crystal; space group; case; measured; functional; remark; result
orthorhombic InAl₂Ca₂; Immm; lattice parameters set to Ca₂Zn₂In values; -; r²SCAN; -; "density of states within about 0.2 eV of the Fermi level 0.579 states/eV per atom; Drude plasma energy (mean over directions) 4.929 eV; resistivity times mean free path, ρλ (mean over directions) 14.21 10⁻¹⁶ Ω m²"
orthorhombic Zn₄Sb₂Te₃; P2₁2₁2; -; -; r2SCAN+rVV10; -; volume 29.6 Å³/atom
tetragonal BiIn₄Te₃; I4/mmm; neutral Te on the Bi site, 32-atom host supercell, chemical potentials taken from the elemental phases; -; AM05; doubtful: it includes the strain energy of another functional's geometry; defect formation energy -0.63 eV
bilayer of PtSeS; -; -; -; r2SCAN+rVV10; -; "normal stiffness 41.3 GPa/nm; shear stiffness 38.2 GPa/nm; gap between the layers' outermost nuclei 2.761 Å"
tetragonal Nb₂Si; I4/mcm; -; -; r²SCAN; -; "plasma frequency 3.23 eV; rms Fermi velocity 3.32 ×10⁵ m/s; resistivity times mean free path 17.5 ×10⁻¹⁶ Ω m²; lowest plasma frequency 2.87 eV; highest plasma frequency 3.85 eV; resistivity times mean free path along best axis 13.6 ×10⁻¹⁶ Ω m²"
hexagonal Sr₃SbBO₃; P6₃/mmc; -; -; r²SCAN; -; net moment 0.00 μB/atom
orthorhombic Ir₄HfScSi₂; Amm2; -; -; r²SCAN; -; "interband ε2 (0.5 eV) 71; interband ε2 (0.75 eV) 42; interband ε2 (1 eV) 38; interband ε2 (1.25 eV) 27; interband ε2 (1.5 eV) 18; interband ε2 (2 eV) 15"
cubic Ti₃Ga₃Na₄O₁₂I; P4̄3n; -; -; r²SCAN; -; net moment 0.00 μB/atom
monoclinic HgCd₂Se₃; Cc; -1.5% (001) biaxial strain; -; GGA-PBEsol; -; calculated band gap 0.00 eV
orthorhombic Pt₃NiSi₄; Pmn2₁; -; -; r²SCAN; -; volume 14.4 Å³/atom
CrMn2FeN; P4/mmm; -; -; r²SCAN; -; "colour CIELAB (L*) 75; colour CIELAB (a*) 0.00; colour CIELAB (b*) 3; colour CIELAB (C*) 3"
CaCuGe; P63/mmc; -; -; r²SCAN; -; "quadrupole coupling size (Cu) 25.1 MHz; highest NQR line (Cu) 12.5 MHz; field gradient Vzz (Ge) 3.34 ×10²¹ V/m²; field gradient's asymmetry (Ge) 0.00; quadrupole coupling size (Ge) 15.8 MHz; highest NQR line (Ge) 2.64 MHz"
tetragonal Ca₂K₂AsP; P4mm; -; -; r2SCAN+rVV10; -; "quadrupole coupling size (As) 26.2 MHz; highest NQR line (As) 13.1 MHz; field gradient Vzz (P) 1.26 ×10²¹ V/m²; field gradient's asymmetry (P) 0.00"
orthorhombic Cu₂SiTe₂Se; Cmc2₁; -; -; GW (G0W0@r2SCAN); -; quasiparticle weight at conduction bottom 0.75
rhombohedral BiAgP₂Se₆; R3̄; lattice parameters and atomic positions from r2SCAN+rVV10; smallest direct gap = 1.67 eV (at 20 K, by thermoreflectance, on a thin flake); DD-r2SCANH with spin-orbit coupling; -; calculated least direct gap 1.75 eV
Mg2RuSn; P63/mmc; -; -; r²SCAN; -; "density 5.78 g/cm³; energy above competing phases 28 meV/atom; cohesive energy 3.41 eV/atom; states at Fermi level 0.54 per eV per atom"
orthorhombic NiRbCsBr₅; Imm2; -; -; r²SCAN; -; volume 36.2 Å³/atom
CsNaIn2I4; P2/m; -; -; r2SCAN+rVV10; -; volume 43.4 Å³/atom
NaCaBiO3; C2/c; -; -; r²SCAN; -; "quadrupole coupling size (Ca) 1.95 MHz; highest NQR line (Ca) 0.413 MHz; field gradient Vzz (Bi) -6.99 ×10²¹ V/m²; field gradient's asymmetry (Bi) 0.06; quadrupole coupling size (Bi) 71.3 MHz; highest NQR line (Bi) 11.9 MHz"
rhombohedral Ho₂SiAt₂; R3̄m; -; -; r2SCAN+rVV10; -; "hole mass (in the ab plane) 0.46 m_e; hole mass (along c) 4.3 m_e"
Ba2SrAl2Sn2; Immm; -; -; r²SCAN; -; states at Fermi level with spin-orbit coupling 0.32 per eV per atom
tetragonal Ni₄CaSi₂; I4/mcm; -; -; r²SCAN; -; "permittivity at 633 nm (ε1) -5.8; permittivity at 633 nm (ε2) 11"
rhombohedral IrCoSi₄; R3̄m; -; -; HSE; -; lowest optical phonon at the zone centre (negative if imaginary) 95.40 cm⁻¹
tetragonal HgLiTlTe₂; I4̄m2; -; -; PET-MAD-S 1.6 (machine-learned potential); -; lowest optical phonon at the zone centre (negative if imaginary) 10.49 cm⁻¹
triclinic YBaLiICl₅; P1; lattice parameters set to LiBaBiICl₅ values; -; r²SCAN; doubtful; mean electron mass 2.01 m_e
monoclinic Na₆Si₂Se₇; C2/c; -; -; r2SCAN+rVV10; -; "hole mass (at 19° from [10−1]) 2.5 m_e; hole mass (at 10° from [101]) 7.7 m_e; hole mass (along b) 8.2 m_e"
rhombohedral Zn₃Ca; R3̄m; -; -; r²SCAN; -; "plasma frequency 5.24 eV; rms Fermi velocity 7.19 ×10⁵ m/s; resistivity times mean free path 13.8 ×10⁻¹⁶ Ω m²; lowest plasma frequency 5.01 eV; highest plasma frequency 5.36 eV; resistivity times mean free path along best axis 13.4 ×10⁻¹⁶ Ω m²"
monoclinic Mo₂SbS₂; P2₁/m; -; -; r²SCAN; -; energy of formation -0.61 eV/atom
FrAu3Se2; P-3m1; -; -; r2SCAN+rVV10; -; "nearest neighbours (Au–Se) 2.45 Å; nearest neighbours (Fr–Se) 3.81 Å"
monoclinic RhSr₂SbO₆; P2₁/c; -; -; r²SCAN; -; "field gradient Vzz (Sr) -4.90 ×10²¹ V/m²; field gradient's asymmetry (Sr) 0.63; quadrupole coupling size (Sr) 36.2 MHz; highest NQR line (Sr) 5.83 MHz; field gradient Vzz (Rh) -1.03 ×10²¹ V/m²; field gradient's asymmetry (Rh) 0.39"
hexagonal Ga₃CoZr₂; P6₃/mmc; -; -; r²SCAN; -; volume 16.2 Å³/atom
Cs3Rb2AtO6; C2/m; -; -; r2SCAN shifted to the HSE06 gap; -; "calculated onset above band gap 0.39 eV; onset of direct absorption at 10 per μm 3.58 eV; direct absorption at 589 nm 0.00 per μm; efficiency of an ideal solar cell 0.5 μm thick by direct absorption 4.3 %"